First-principles data

1. Ni2Co3Y (P6/mmm, #191): DFT-r2SCAN ρ_calc 7.78 g/cm³, decomposition energy ΔEd (compound minus competing phases) 47 meV/atom, E_coh per atom 4.75 eV atom⁻¹, N(EF) 0.90 per eV per atom
2. Al2Nb3Ti3C4 (P3m1, #156), nitrogen-for-carbon substitution (site 2 of 4), 8.33% N: DFT-PBEsol DOS within ~0.4 eV of EF 0.335 states/eV per atom
3. wurtzite gallium nitride, -3% biaxial strain in the (0001) plane, other dimensions held: SevenNet-0 (machine-learned potential) strain energy per atom 31.60 meV/atom, average in-plane stress (σxx + σyy)/2 (tensile > 0) -15.30 GPa
4. iron(II) bromide (C2/m, #12): r²SCAN+U magnetic moment per atom 0.00 μB/atom; vs experimental value: FeBr2 (P-3m1): saturation moment per atom = 1.416 μB (in a saturating field, 4.2 K, magnetization above the metamagnetic transition at 3.15 T)
5. CdZn3S4 (P-43m): DFT-r2SCAN ρ_calc 4.33 g/cm³, decomposition energy ΔEd (compound minus competing phases) 18 meV/atom, E_coh per atom 3.08 eV atom⁻¹
6. Pb2SrBaO6 (Imm2, #44): DFT-r2SCAN formation energy -1.95 eV atom⁻¹
7. W2Nb2K3O12 (P-4m2, #115): DFT-PBE ρ_calc 5.73 g/cm³, decomposition energy ΔEd (compound minus competing phases) 33 meV/atom, E_coh per atom 6.08 eV atom⁻¹, N(EF) 0.15 per eV per atom
8. NiKH3 (Pm-3m, #221): DFT-PBE magnetic moment per atom 0.00 μB/atom
9. FeCdS2 (R-3m, #166): DFT-r2SCAN theoretical electronic band gap 0.57 eV
10. Al2MgSr2 (Immm, #71): DFT-r2SCAN ρ_calc 2.78 g/cm³, E_coh per atom 2.65 eV atom⁻¹
11. rock-salt NaCl (Fm-3m), -1.5% biaxial strain in the (001) plane: DFT (LDA) volume per atom 20.1 Å³/atom; vs experimental value: unstrained NaCl (Fm-3m): volume = 22.43 Å³/atom (298 K, diffraction)
12. VMo2S4 (C2/m): DFT-PBE formation energy -0.79 eV atom⁻¹
13. InAgTe (P4/nmm, #129): DFT-r2SCAN ρ_calc 6.70 g/cm³, E_coh per atom 2.64 eV atom⁻¹, N(EF) 0.05 per eV per atom
14. rubidium lead trichloride (Cmcm, #63): r²SCAN+rVV10 volume per atom 31.0 Å³/atom
15. B3N2P (I-4m2, #119): PET-OMAD-S (machine-learned potential) K0 260 GPa
16. breithauptite (nickel antimonide) (P6_3/mmc, #194): DFT (LDA) volume per atom 16.6 Å³/atom; vs experimental value: volume = 17.28 Å³/atom (diffraction)
17. KNaV2O6 (R-3): DFT-r2SCAN ρ_calc 3.47 g/cm³, decomposition energy ΔEd (compound minus competing phases) 99 meV/atom, E_coh per atom 5.27 eV atom⁻¹
18. Bi2DyO4Cl (P4/mmm, #123): r²SCAN+rVV10 (remark: 4f moments left out) magnetic moment per atom 0.00 μB/atom
19. Sn3NiSr (I4mm, #107): r²SCAN, for the best-conducting or the mean polarisation lowest plasmon excitation energy (polarization-averaged or polarized along the best-conducting direction) 13.00 eV
20. GdHS (P6_3/mmc, #194): DFT-r2SCAN rigidity modulus 70 GPa, elastic modulus 168 GPa
21. tetragonal cesium tin iodide: r²SCAN+rVV10 volume per atom 45.9 Å³/atom; vs experimental value: CsSnI3 (Pnma): volume = 43.59 Å³/atom (300 K, diffraction)
22. Rh5RuSc2C (I4mm, #107): DFT-r2SCAN average C_abs/V of a small sphere in water (λ = 700–1350 nm) 5.4 μm² per μm³, average C_abs/V of a small sphere in water (λ = 400–700 nm) 12.3 μm² per μm³
23. Al5Pt4Si3 (P-43m, #215): DFT-r2SCAN smallest principal plasma frequency ħω_p 5.61 eV, solar absorptivity of a planar surface 26 %, plasmonic figure of merit −ε′/ε″ at 532 nm 1.33, reflectivity at 532 nm 59 %, daylight transmittance at a film thickness of 10 nm 70 %, polarization-dependent reflectance difference (532 nm) 0 points
24. Co3LiGe2 (P6/mmm, #191): DFT-r2SCAN ρ_calc 6.57 g/cm³, decomposition energy ΔEd (compound minus competing phases) 210 meV/atom, E_coh per atom 3.86 eV atom⁻¹, N(EF) 0.80 per eV per atom